DFT results

With r2SCAN+D4, we obtain for Ag7BiC32N24 [Cm, No. 8] a calculated band-gap energy of 0.90 eV.

Calculations on scandium niobium oxide (ScNbO4) [Cmc2_1, No. 36] with HSE yield a formation energy per atom of -3.10 eV per atom.

Calculations on LiTi3Cl8 [Cm] with r2SCAN+U+rVV10 yield a m*h,a of 2.8 m₀ and a hole mass along the b-axis of 5.6 m₀.

Calculations on intermetallic Pr3Au3Bi4 [I-43d, No. 220] with r2SCAN+rVV10 yield a B0 of 77 GPa.

With r²SCAN, we obtain for scandium iridium germanide (Sc2IrGe) [P2_1/m, No. 11] a density of states at the Fermi level with spin-orbit coupling of 0.48 per eV per atom.

With r²SCAN, we obtain for a (10-10) slab of V10Si6C [P-31m, No. 162] (outermost layer 2 Si, subsurface 2 V) a vertical relaxation of surface silicon (negative towards the centre of the slab) of 0.01 Å.

With r2SCAN+rVV10, we obtain for Ag3Bi3MnSe8 [R-3m] an EFG tensor eigenvalue Vzz for Ag of -0.95 ×10²¹ V/m², an Ag quadrupolar asymmetry parameter ηQ of 0.36, an EFG tensor eigenvalue Vzz for Bi of 3.36 ×10²¹ V/m², a Bi quadrupolar asymmetry parameter ηQ of 0.06, a Bi quadrupolar coupling constant CQ (absolute value) of 34.3 MHz and a highest NQR transition frequency for Bi of 5.71 MHz.

With r2SCAN + SOC, we obtain for hole-type charge carriers in Ge5Si11 [P1, No. 1] (remark: The undoped crystal's own electrons and holes change the coefficient by 10 μV/K or more up to 10¹⁹ per cm³ at 900 K, and the second set's often at heavier doping and lower temperature too. Those values hang on the gap, and on giving electrons and holes the same relaxation time. r2SCAN usually makes a gap too narrow. HSE06 gives these bands a gap of 1.03 eV) a thermopower S with 1e+18 carriers/cm³ at 900 K of 176 μV K⁻¹, a thermopower S with 1e+19 carriers/cm³ at 900 K of 416 μV K⁻¹, a thermopower S with 1e+20 carriers/cm³ at 900 K of 246 μV K⁻¹ and a thermopower S with 1e+21 carriers/cm³ at 900 K of 80 μV K⁻¹.

With r²SCAN, we obtain for AuAsO3 [C2/m, No. 12] (T = 600 K) a lattice thermal conductivity κL of 7.7 W m-1 K-1, a κL (isotopically pure) of 7.7 W m-1 K-1, a lattice thermal conductivity including grain-boundary scattering (100 nm grains) of 5.4 W m-1 K-1, a lattice thermal diffusivity αL of 2.6 mm²/s, a constant-volume heat capacity of 2.95 MJ/(m³ K) and an anharmonic phonon linewidth as a percentage of phonon frequency (weighted by heat capacity) of 2.6.

Calculations on Ti3TaSe6Te2 [P2/m, No. 10] with r2SCAN+rVV10 yield a lowest q = 0 optical phonon frequency ν_opt (minus sign if imaginary) of 25.68 1/cm.

Calculations on MnAl2Te4 [I-4] with r2SCAN+rVV10 yield a Weiss constant θ of -28 K.

With r²SCAN, we obtain for Nb2Cr4C3 [C2/m] a maximum local magnetic moment of 1.84 μ_B, a saturation magnetisation μ_0M_s of 0.00 T, an absolute spin polarisation at the Fermi level of 0.00 % and an energy of the lowest non-ferromagnetic order relative to the ferromagnetic state of -95 meV per magnetic atom.

With r2SCAN with HSE06 band edges, we obtain for V_O in Ge3O4 [P4_2/mbc, No. 135] (8g position, fractional coordinates 0.33, 0.83, 0.25, growth environment where the defect forms most readily) (remark: further charges may be stable) a formation energy at the VBM for charge state +2 of 0.02 eV, a formation energy at the VBM for charge state +1 of 0.64 eV, a formation energy at the VBM for charge state 0 of 1.75 eV, a formation energy at the VBM for charge state -1 of 3.90 eV and a formation energy at the VBM for charge state -2 of 6.17 eV.

Calculations on Na vacancy in Na2HgO2 [I4/mmm] (in the growth that favours it most) with r2SCAN with HSE06 band edges (remark: further charges may be stable) yield a ΔHf (EF = E_VBM + Eg/2) of 1.73 eV.

Calculations on a (001) slab of rubidium copper chloride (Rb3Cu2Cl7) [Ccce, No. 68] (outermost layer 2 Cl, subsurface Rb3Cu2Cl3) with r2SCAN+rVV10 yield a vertical relaxation of surface chlorine (negative towards the centre of the slab) of -0.03 Å.

With r2SCAN+rVV10, we obtain for KNiPS4 [P4_2/mnm, No. 136] a basal-plane hole effective mass of 3.9 m₀.

With OFR2, we obtain for CsCl-type RhIn (+1% biaxial strain parallel to (110)) a volume of 16.4 Å^3/atom. Measurements on unstrained RhIn (Pm-3m) find a volume of 16.32 Å³/atom (diffraction).

Calculations on tantalum tungsten carbide (TaW2C2) [Immm, No. 71] with SevenNet-l3i5 (machine-learned potential) yield a formation energy per atom of -0.18 eV per atom.

Calculations on potassium gold oxide (KAuO2) [Cmcm, No. 63] with GGA-PBEsol yield a formation energy per atom of -0.85 eV per atom.

Calculations on Hf4C3P [R-3m, No. 166] with r²SCAN yield an elastic tensor component C11 of 421 GPa, an elastic tensor component C12 of 105 GPa, an elastic tensor component C13 of 115 GPa, an elastic tensor component C33 of 410 GPa, an elastic tensor component C44 of 175 GPa and an elastic tensor component C14 of -15.4 GPa.

With r²SCAN, we obtain for Mg3MnO4 [Cmmm] a B0 of 166 GPa.

Calculations on TbNi2Ir3 [P6/mmm] with r2SCAN with the coupling to phonons yield an electronic specific heat coefficient γ calculated with r2SCAN of 16.49 mJ/(mol K²).

With r2SCAN + SOC, we obtain for magnesium niobium oxide (MgNb4O10) [P1, No. 1] a spin splitting of the valence band of 9 meV and a conduction-band spin splitting of 9 meV.

Calculations on a (100) slab of hafnium molybdenum silicide (HfMoSi) [Pnma, No. 62] (outermost layer Si, subsurface Mo) with r²SCAN yield an E_vac − EF of 4.69 eV.